formula & space group & system & theory & remark & calculated energy gap [eV] & observed \\
\hline
rhombohedral RuRh$_2$Pt & R-3m, no. 166 & - & r2SCAN meta-GGA & - & 0.00 & - \\
cubic Y$_2$PtAu & Fm-3m, no. 225 & - & r2SCAN meta-GGA & - & 0.00 & - \\
triclinic C$_{12}$H$_4$N$_2$Se$_2$ & P-1, no. 2 & - & SG4 & - & 0.42 & - \\
tetragonal MoFe$_3$ & P4/mmm, no. 123 & - & r2SCAN meta-GGA & - & 0.00 & - \\
MgHg3Se4 & Pc & +2% uniaxial strain along [001] & BEEF-vdW & - & 0.00 & - \\
rhombohedral RbGaH & R-3m, no. 166 & using the KGaH cell parameters & r2SCAN meta-GGA & - & 0.00 & - \\
CdAuF5 & P-1 & - & CAM-B3LYP & - & 7.48 & - \\
L12 Cu3Au & Pm-3m & - & r2SCAN meta-GGA & - & 0.00 & band gap 0 eV (a metal, no gap) \\
monoclinic FeCH$_3$PO$_3$·H$_2$O & P2$_1$, no. 4 & - & HSE06 hybrid DFT & - & 4.11 & - \\
monoclinic LaCe$_2$AcN$_4$ & P2/m, no. 10 & - & HSE06 hybrid DFT & - & 0.00 & - \\
Ba3Sr2Pb2Te4 & R-3m & - & optB86b-vdW & - & 0.00 & - \\
hexagonal WSSe & P-6m2, no. 187 & under biaxial strain of -0.5% in the (0001) plane & HSE06 hybrid DFT & - & 1.28 & WSSe (P3m1): optical gap 1.84 eV (film, 1 layer, photoluminescence band centre) \\
rhombohedral Na$_2$ZnO$_2$ & R-3m, no. 166 & using the Na$_2$NiO$_2$ cell parameters & HSE06 hybrid DFT & doubtful: it relaxed to a cell whose proportions differ from the given one's by over 8% & 0.47 & - \\
orthorhombic Cd$_2$ZnSSe$_2$ (110) & Cmc2$_1$, no. 36 & 12.4 Å thick film & HSE06 hybrid DFT & - & 1.84 & - \\
trigonal NbW$_4$Si$_3$C$_8$ & P3m1, no. 156 & - & r2SCAN meta-GGA & - & 0.00 & - \\
monoclinic C$_{12}$H$_{14}$Cl$_2$N$_2$Sn & P2$_1$/c, no. 14 & - & HSE06 hybrid DFT & - & 3.58 & - \\
orthorhombic ReFeB$_2$ & Amm2, no. 38 & using the MnFeB$_2$ cell parameters & HSE06 hybrid DFT & - & 0.00 & - \\
orthorhombic SrGa$_2$Si$_2$O$_8$ & Pnma, no. 62 & - & r2SCAN meta-GGA & - & 4.68 & - \\
ScZn5 & C2/m & - & r2SCAN meta-GGA & - & 0.00 & - \\
orthorhombic CaLaIrCu & Amm2, no. 38 & - & AM05 & - & 0.00 & - \\
Ba2TmRuO6 & Fm-3m & - & HSE06 hybrid DFT & 4f levels left out & 2.17 & - \\
tetragonal Cu$_3$AgCl$_4$ & I-42m, no. 121 & under biaxial strain of -1.6% in the (001) plane & GW (G0W0@HSE06) & - & 2.42 & - \\
tetragonal Zr$_4$GaSi & I422, no. 97 & - & r2SCAN meta-GGA & - & 0.00 & - \\
YInO3 & P63/mmc & - & HSE06 hybrid DFT & - & 3.62 & YInO3 (P63cm): band gap 3.8 eV (powder, diffuse reflectance edge) \\